Computed values

Ni3S2Y2 in R-3m | PBEsol | density: 6.066 g/cm³ | mean distance to the nearest neighbour: 2.347 Å | lattice constant a: 5.300 Å | lattice constant c: 14.11 Å | mean distance from the Y site to its first shell of neighbours: 2.785 Å
LiMgNTi2 in P3m1 | PBEsol | density: 3.03 g/cm³ | states at Fermi level: 0.35 per eV per atom
NbSe3TeW in P3m1, neutral W vacancy (V_W), calculated in a cell of 24 atoms | r2SCAN+D3(BJ)-ATM (remark: doubtful) | density of states within about 0.4 eV of the Fermi level: 0.785 states/eV per atom
Al3AsPSb in Imm2 | PET-OMAD-S (machine-learned potential) | lowest optical phonon at the zone centre (negative if imaginary): 70.06 cm⁻¹
half-Heusler lithium zinc nitride, under 5 GPa | GW (G0W0@PBEsol) | theoretical band gap: 1.76 eV [experiment: LiZnN (F-43m) at ambient pressure: band gap = 1.98 eV (photoacoustic spectroscopy)]
AsB3N2 in I-4m2, uniaxial strain ∥ [100]: -3% | PBEsol | energy relative to the unstrained cell: 13.09 meV/atom | uniaxial stress, positive in tension: -17.23 GPa
NiP2Ti2 in Pnma | r2SCAN | density: 5.23 g/cm³ | energy above competing phases: 8 meV/atom | cohesive energy: 5.36 eV/atom | states at Fermi level: 0.27 per eV per atom
α-cesium chloride in Pm-3m, (111) biaxial strain, ε = -1% | SevenNet-0 (machine-learned potential) | volume: 37.0 Å³/atom [experiment: unstrained CsCl (Pm-3m): volume = 34.84 Å³/atom (diffraction)]
Rh2O3(II)-type iron(III) oxide in Pbcn | r2SCAN+U | density: 5.38 g/cm³ [experiment: Fe2O3 (haematite, R-3c): density = 5.2 g/cm³]
KAlSbH in P3m1, (0001) surface | r2SCAN+rVV10 (remark: may be polar) | surface energy: 0.48 J/m2
Cl3FeRb in C2/c | r2SCAN+U+rVV10 | largest atomic moment: 3.59 μB | magnetisation: 0.00 T | lead of parallel spins over the best other order: -1 meV per magnetic atom [experiment: Cl3FeRb (P63/mmc): ordered moment = 2 μB (for Fe, 1.6 K, neutron powder diffraction)]
tin monoselenide (SnSe) in Cmc21 | HSE06 | theoretical least direct gap: 1.10 eV [experiment: SnSe (orthorhombic (GeS-type, Pnma)): smallest direct gap = 1.07 eV (single crystal, 20 K, photoreflectance)]
B2 thorium monoantimonide | r2SCAN+rVV10 | volume: 28.7 Å³/atom [experiment: ThSb (Fm-3m): volume = 31.52 Å³/atom (diffraction)]
BaH5Na2Rb in Amm2 | r2SCAN | formation energy: -0.37 eV/atom
sodium cuprate(III) (NaCuO2) in C2/m | r2SCAN | hole mass in the heaviest direction: 19.165 mₑ | holes' distance to the next band at their edge: 1.47 eV | mean mass of the heavier carrier: 3.11 mₑ
In3P2Re in P-6m2 | r2SCAN+rVV10 | volume: 20.9 Å³/atom
Mo2Re in Fmmm, (001) surface, 13.2 Å film | PBE | density of states within about 0.2 eV of the Fermi level: 1.078 states/eV per atom
CaCu2Ga2 in I4/mmm | r2SCAN | volume: 17.6 Å³/atom
ferroelectric orthorhombic zirconium dioxide(100) surface, 8.0 Å thick layer | PBEsol (remark: doubtful: it includes the strain energy of another functional's geometry) | surface energy: 1.39 J/m2 [experiment: ZrO2 (amorphous): mean surface energy = 0.7 J/m² (surface enthalpy, derived from calorimetric data)]
SeTeW, ultrathin sheet, bilayer, 0° twist, Te atop W | LDA (VWN) | theoretical band gap: 0.76 eV
FeGa2Ge in P42/mnm | r2SCAN | formation energy: 0.04 eV/atom
CoGeZr in Pnma | r2SCAN | density: 7.90 g/cm³ | energy above competing phases: -54 meV/atom | cohesive energy: 5.45 eV/atom | states at Fermi level: 0.64 per eV per atom
AuInZn in F-43m | r2SCAN | share of sunlight that a flat surface absorbs: 20 % | plasmonic quality −ε1/ε2 at 633 nm: 1.90 | reflectance at 633 nm: 81 % | transmittance of daylight through a film 10 nm thick: 35 % | contrast of the reflectance between polarisations at 633 nm: 0 points
Li4Mg2AlSi in R-3m | r2SCAN | formation energy: -0.15 eV/atom
Cs3Lu7Se12 in Pnnm | r2SCAN+rVV10 | density: 6.58 g/cm³ | energy above competing phases: 1 meV/atom | cohesive energy: 5.09 eV/atom
Pb2Se2SnTe(100) surface in Immm, 4.3 Å thick layer | PBEsol | surface energy: 0.24 J/m2
lithium scandium tetrafluoride (LiScF4) in I-4m2 | r2SCAN | theoretical least direct gap: 6.55 eV
Br4Tl2Zn in Pnma | r2SCAN+rVV10 | density: 5.86 g/cm³ | energy above competing phases: 11 meV/atom | cohesive energy: 2.75 eV/atom
TaVN3 in Cmcm | r2SCAN | formation energy: -1.08 eV/atom
C2TaZr in P4/mmm | WC (remark: doubtful) | density of states within about 0.4 eV of the Fermi level: 0.286 states/eV per atom
hollandite KO8Ru4 | PBEsol+DMFT at 600 K | magnetic ions' share of the states at the poorer edge of the gap by DMFT, taken as 0 if there is no gap or a wide band sets it: 0.0 %
AsIn2N in P-4m2 | PBEsol | volume: 21.1 Å³/atom